DFT results

## monoclinic ZrO₂, silicon-hafnium pair (Si_Zr–Hf_Zr)
HSE06 hybrid DFT results
(0/+) thermodynamic transition level above the valence band edge: 0.72 eV
(0/+) thermodynamic transition level below the conduction band edge: 4.49 eV
(−/0) thermodynamic transition level above the valence band edge: 4.71 eV
(−/0) thermodynamic transition level below the conduction band edge: 0.50 eV

## theta-Al₂O₃
r2SCAN meta-GGA results
avg. distance from Al to its 4 NNs: 1.826 Å

## BaGaNbO5 (C2/c)
r2SCAN meta-GGA results
E above hull: 33 meV atom⁻¹
cohesive energy per atom: 6.00 eV/atom
calculated density: 5.45 g/cm3

## zinc indium aluminum oxide ZnInAlO₄ (Cmcm, no. 63), lithium on the zinc site (Li_Zn)
r²SCAN with HSE06 band edges results
remark: further charges may be stable
free-to-bound emission linewidth at 300 K (electron capture in charge state 0): 0.67 eV

## intermetallic Mg₃Pt₁₂Zn (P4/mmm, no. 123)
r2SCAN meta-GGA results
computed bandgap: 0.00 eV

## ReNCl₄ (I4, no. 79)
HSE06+SOC results
Seebeck coefficient along c at zero doping and T = 900 K: 170 uV/K

## TaMoNb4W6 (I4/mmm)
PET-MAD-S 1.6 (machine-learned potential) results
bulk elastic modulus: 176 GPa

## ZnPdAu6 (I4/mmm), on the lattice of CdPdAu6
HSEsol results
computed bandgap: 0.00 eV

## strontium molybdenum nitride Sr₅Mo₂N₇ (P1̄, no. 2), missing strontium atom (v_Sr), site 2i at 0.1 0.21 0.42
r²SCAN with HSE06 band edges results
remark: further charges may be stable
E_ZPL (electron capture, initial charge -1): 1.08 eV
Franck-Condon shift d_FC for capture of an electron by a center of charge -1: 0.45 eV
average phonon energy ⟨ħω⟩ for electron trapping at a defect of charge -1: 71 meV
Huang–Rhys factor S (lower bound, electron capture, q = -1): 6.3
classical barrier for nonradiative electron capture in the -1 charge state: 0.22 eV
peak emission energy E_em for electron capture at charge -1 (if radiative): 0.63 eV

## barium calcium bismuth sulfide Ba₂Ca₂Bi₂S (I4/mmm, no. 139)
r²SCAN+rVV10 results
stiffness coefficient c11: 87.7 GPa
stiffness coefficient c12: 14.6 GPa
stiffness coefficient c13: 11.3 GPa
stiffness coefficient c33: 79.7 GPa
stiffness coefficient c44: 16.3 GPa
stiffness coefficient c66: 26.5 GPa

## KMnF3 (Pnma)
r²SCAN+U and HSE06 results
ε_inf: 2.16
ε_ion: 6.72
refraction index: 1.47
n_max − n_min: 0.002
below-gap reflectance: 0.036
α_e: 4.89 Å³ per formula unit
experimental value: KMnF3 (Pm-3m): electronic permittivity 2.07 (infrared reflection); KMnF3 (cubic, Pm-3m): refractive index 1.4543 (at 435.8 nm, 298 K)

## intermetallic TiNbMn (Imma, no. 74)
r2SCAN meta-GGA results
optical dielectric constant (real part, 633 nm): -1.3
imaginary relative permittivity (2nk) at 633 nm: 33

## Cd₂PoSe (P4̄m2, no. 115)
r²SCAN+rVV10 results
avg. Bader vol. (Cd): 24.3 Å^3
avg. Bader vol. (Po): 46.5 Å^3
avg. Bader vol. (Se): 36.0 Å^3

## SnCuAsS₄ (Imma, no. 74)
r2SCAN meta-GGA results
normalized first moment of the occupied As 4s projected density of states about the VBM: -9.97 eV
per-atom electron population of the occupied As(4p) states: 2.5
per-atom electron population of the occupied S(3p) states: 4.6
normalized first moment of the occupied S 3p projected density of states about the VBM: -3.48 eV

## Ba7SrPd3 (Cm)
r²SCAN+rVV10 results
N(E_F): 0.49 per eV per atom

## Cu₂BaGeS₄ (P3₁21, no. 152)
SCAN results
computed bandgap: 1.31 eV
experimental value: band gap 2.47 eV (powder)